Lu3Co11B4 (Ce3Co11B4 type, P6/mmm, 18 atoms per cell, 298 K) by measurement -> unit cell volume 212.1 Å³, or 11.78 Å³ per atom
Ga9Ni13 (C2/m, 44 atoms per cell, diffraction) by measurement -> unit cell volume 542.2 Å³, or 12.32 Å³ per atom